HSE06 predicts that Ba8P3NCl4 (R-3m) has a theoretical Eg (with SOC) of 1.71 eV.
r2SCAN+U gives SrCaMnTiO6 (Pma2) a conduction-band effective mass of 0.56 m0.
r2SCAN+U+rVV10 gives KSrCoCl5 (C2/c) a ΔE_hull of 73 meV/atom and a calculated density of 2.49 g/cm3.
r²SCAN gives Y2ScAlO6 (P2_1/c) (at T = 600 K) a phonon thermal conductivity of 3.5 W/(m·K), a monoisotopic lattice thermal conductivity of 3.5 W/(m·K), a lattice contribution to the thermal conductivity with 100 nm grains of 2.8 W/(m·K), a lattice thermal diffusivity of 1.0 mm²/s, an isochoric heat capacity Cv of 3.42 MJ/(m³ K) and a heat-capacity-weighted anharmonic linewidth (% of frequency) of 4.0.
r2SCAN+rVV10 with HSE06 band edges predicts that a selenium monovacancy (VSe) in Ag2InGaSe4 (I-4) (at the allowed chemical potentials that minimize its formation energy) (remark: further charges may be stable) has a formation energy E_f of the defect with charge +2 for a Fermi level at the top of the valence band of 1.11 eV, a formation energy E_f of the defect with charge 0 for a Fermi level at the top of the valence band of 1.63 eV, a formation energy E_f of the defect with charge -1 for a Fermi level at the top of the valence band of 2.75 eV and a formation energy E_f of the defect with charge -2 for a Fermi level at the top of the valence band of 4.24 eV.
r²SCAN gives Zr6Pd5Au (C2/m) a Drude plasma energy ħΩ_p of 4.19 eV, an rms Fermi velocity ⟨v_F²⟩^(1/2) of 3.77 ×10⁵ m/s, a product of resistivity and mean free path of 11.5 ×10⁻¹⁶ Ω m², a min. plasma freq. of 2.82 eV, a largest principal value of ωp of 5.38 eV and a ρλ along the most favorable axis of 7.11 ×10⁻¹⁶ Ω m².
r2SCAN shifted to the HSE06 gap predicts that MgTeO4 (Pnc2) has a threshold energy for direct absorption of 1 per micrometer of 3.60 eV, a theoretical absorption onset energy minus bandgap of 0.27 eV, a threshold energy for direct absorption of 10 per micrometer of 5.14 eV, an optical absorption coefficient for vertical transitions at a wavelength of 589 nm of 0.00 per μm and an ideal solar cell efficiency for a 0.5 μm thick absorber with direct absorption only of 0.9 %.
r²SCAN predicts that K2PtPu3O12 (P1) has a heat of formation of -2.22 eV per atom.
r²SCAN predicts that LaRh2B2 (I4/mmm) has a DOS at EF of 0.30 per eV per atom.
PBEsol predicts that Ca2YSe3 (P-3m1) (wavelength: 633, thickness: 10) has a smallest eigenvalue of the plasma frequency tensor of 1.73 eV, an intermediate principal plasma energy normalized to the largest of 1, a spectral width of the transparent region above the lowest plasmon frequency of 1.19 eV, a 633 nm reflectivity of 7 %, a plasmonic quality factor −ε1/ε2 at 633 nm of 0.00 and a CIE 1976 lightness (L*) of 41.
r2SCAN+rVV10 predicts that CsAu3Se2 (P-3m1) has a lattice vibrational free energy at 50 K of 15 meV/atom, a lattice vibrational free energy at 100 K of 4 meV/atom, a lattice vibrational free energy at 200 K of -33 meV/atom, a lattice vibrational free energy at 298 K of -82 meV/atom, a lattice vibrational free energy at 600 K of -275 meV/atom and a lattice vibrational free energy at 1000 K of -591 meV/atom.
HSE06 with spin–orbit coupling predicts that holes in CaGe2 (P63mc) has a S (900 K, doping 1e+18 cm⁻³) of -69 uV/K, a S (900 K, doping 1e+19 cm⁻³) of -69 uV/K and a S (900 K, doping 1e+20 cm⁻³) of -57 uV/K.
r²SCAN gives Sc8CoGa3 (P6_3mc) a net magnetization of 0.00 μ_B/atom.
the study of a defect in HSE06 (with r2SCAN's lattice and size correction) predicts that Te on Hf's site in cotunnite HfO2 (Pnma) has a donor level below the CBM (HSE06) of 3.56 eV and a HSE06 depth of the defect's deepest level from the nearer band edge of 1.44 eV.
PET-OMat-S+D3(BJ) (machine-learned potential) gives CSe2 (Pbcn) a V/N of 29.2 Å3/atom.
r2SCAN+U+rVV10 predicts that Cs8Ni3O8 (C2/m) has a ratio of bulk modulus to shear modulus of 3.08, a longitudinal wave speed cL of 2.68 km/s, a shear-wave speed cs of 1.28 km/s, an average sound velocity of 1.43 km/s, a characteristic Debye temperature Θ of 145 K and a minimum lattice thermal conductivity κ_min of 0.33 W/(m·K).
WC predicts that Ti2Cr (Cmcm) has a N(E) within ~0.2 eV of EF of 1.423 states/eV per atom.
r²SCAN gives PtNiCu6 (P4/mmm) a theoretical band gap Eg of 0.00 eV.
PET-OMat-S (machine-learned potential) predicts that Ag2Cu3Zn (P4/mmm) has a lowest Γ-point phonon frequency excluding acoustic modes (imaginary reported as negative) of 77.06 1/cm.
r2SCAN+D3(BJ) gives beta-InSe (P63/mmc) (+2% uniaxial strain along [0001], other dimensions held) (remark: without LO-TO splitting) a highest phonon wavenumber at q = 0 (without LO–TO splitting) of 228 1/cm. In the lab, unstrained InSe (P63/mmc) shows a highest zone-centre phonon of 227 cm⁻¹ (micro-Raman at room temperature).
Stillinger-Weber (force field) gives Hg5ZnSe5Te (P3) a Voigt–Reuss–Hill shear modulus of 19.48 GPa, a polycrystalline Young's modulus (Hill) of 52.04 GPa, a single-crystal elastic constant C11 of 80.27 GPa, a single-crystal elastic constant C12 of 41.11 GPa, a single-crystal elastic constant C13 of 36.97 GPa and a single-crystal elastic constant C33 of 83.65 GPa.
r2SCAN+U gives BaV3O8 (P2_1/m) a ratio of bulk modulus to shear modulus of 2.21, a longitudinal wave speed cL of 5.21 km/s, a shear-wave speed cs of 2.77 km/s, an average sound velocity of 3.09 km/s, a characteristic Debye temperature Θ of 387 K and a minimum lattice thermal conductivity κ_min of 1.1 W/(m·K).
PBEsol predicts that CaMgZn2Al (I-4m2) (-1.5% isotropic strain within the (001) plane) has a lowest Γ-point phonon frequency excluding acoustic modes (imaginary reported as negative) of 108.7 1/cm.
r2SCAN+U predicts that Ca2WMoO6 (P2_1/c) has a linear pressure coefficient of Eg of -7.7 meV/GPa, a theoretical ∂Eg/∂(ln V) of 1.35 eV, a theoretical slope of the minimum direct gap vs. ln(V/V0) of 1.55 eV, a fractional change in magnetic moment per fractional change in volume of 0.29 and a B of 175 GPa.